Simulation summary

Calculations on MgAg3 (P6_3/mmc) with r2SCAN yield a volume per atom of 17.5 Å3/atom. In experiments on MgAg3 (Pm-3m), the volume is 17.34 Å³/atom (diffraction).